monoclinic IrSi4Zr4 [C2/m, No. 12] / r2SCAN / density ρ: 7.20 g/cm^3 / energy relative to competing phases: 2 meV/atom / cohesive energy per atom: 6.45 eV/atom / electronic density of states at the Fermi level N(EF): 0.31 per eV per atom
cubic Cu3NbPdTe4 [P-43m, No. 215], temperature: 300, bands: hse06, carriers: electrons, doping: 19 / phonons at Γ and the response to a field (r2SCAN) / static permittivity entered in the AMSET transport calculation: 14.4 / effective polar-optical-phonon (POP) energy: 12 meV
RbAuI2Br2 [P21/c] / r2SCAN+rVV10 / computed VBM–CBM gap: 1.11 eV
Ti3O3N2 [Cmcm] / r2SCAN / computed VBM–CBM gap: 1.86 eV
hexagonal HfN2Ta [P-6m2, No. 187] / PET-OMAD-S (machine-learned potential) / lowest optical-branch frequency at the BZ center (negative for an imaginary mode): 114.2 cm^-1
ZnGa2Se4 [I-4], on the lattice of ZnGa2S4 / PBE / directionally averaged hole effective mass (harmonic mean): 0.251 m0
wurtzite InN [P63mc], +1.5% biaxial strain in the (0001) plane / GFN1-xTB (tight binding) / mean atomic volume: 17.7 Å^3/atom; vs lab value: unstrained InN (P63mc): volume 15.39 Å³/atom (diffraction)
monoclinic I2Pb8Te7 [Cm, No. 8] / PBEsol / computed direct gap Eg^dir: 0.86 eV
cubic OSTi [P213, No. 198], constrained to the ZrOS lattice / mBJ / directionally averaged hole effective mass (harmonic mean): 0.820 m0
cubic NaO4Re [P-43m, No. 215] / r2SCAN / heat of formation: -1.94 eV/atom; vs lab value: NaO4Re (I41/a): formation enthalpy -1042 kJ/mol (298.15 K)
H2B2P2O7 [C2/c], gap: G0W0 / the Bethe-Salpeter equation (on r2SCAN's bands, from G0W0's gap) / computed energy of the lowest optically active exciton (with Eg from G0W0): 8.95 eV
CsMnFeS3 [C2221] / r2SCAN+rVV10 / heat of formation: -1.07 eV/atom
tetragonal BaCe2S5Zn [I4/mcm, No. 140] / r2SCAN / heat of formation: -2.12 eV/atom
W2Nb [P-3m1] / MACE-MPA-0 (machine-learned potential) / lowest optical-branch frequency at the BZ center (negative for an imaginary mode): 149.8 cm^-1
epsilon-VO(PO4) [Cc] / r2SCAN+rVV10 / density ρ: 3.39 g/cm^3 / energy relative to competing phases: 5 meV/atom / cohesive energy per atom: 5.72 eV/atom
BiPtSe [P213] / r2SCAN, for the best-conducting or the mean polarisation / lowest plasmon energy ħω_p (highest-conductivity or averaged polarization): 18.53 eV
antifluorite GeMg2 [Fm-3m, No. 225], neutral Ge self-interstitial, Mg-rich environment, 24 atoms per supercell / PBE (remark: doubtful: it includes the strain energy of another functional's geometry) / formation energy: 2.44 eV
rhombohedral BCLi2 [R3m, No. 160], wavelength: 633, thickness: 10 / PBE / b* (yellowness/blueness): 58 / metric chroma (C*): 58 / flat-surface solar absorptance: 41 % / light transmittance τv for a 10-nm-thick layer: 96 % / spectral width of the hyperbolic region: 1.22 eV
triclinic Hg3S3Se [P1, No. 1] / r2SCAN+rVV10 / total magnetic moment per atom: 0.00 μB/atom
W2RuPt [Pmm2] / PET-OMAD-S (machine-learned potential) (remark: without LO-TO splitting) / highest-frequency Γ mode without LO–TO splitting: 203 cm^-1
trigonal AgInNi [P3m1, No. 156] / SevenNet-l3i5 (machine-learned potential) / lowest optical-branch frequency at the BZ center (negative for an imaginary mode): -33.00 cm^-1
hexagonal BSiW2 [P-6m2, No. 187] / PET-MAD-S 1.6 (machine-learned potential) / Voigt–Reuss–Hill shear modulus: 140.3 GPa / E_Hill: 352.6 GPa / elastic modulus C11: 366.4 GPa / elastic modulus C12: 127.4 GPa / elastic modulus C13: 200.9 GPa / elastic modulus C33: 412.1 GPa
cubic Li3Sb [Fm-3m, No. 225], [001], [110] shear strain component = +5.4% / LDA (VWN) / directionally averaged hole effective mass (harmonic mean): 0.284 m0
CdMnIrO6 [P-31c] / r2SCAN / highest magnetic moment on any atom: 2.43 Bohr magnetons / μ0M: 0.00 T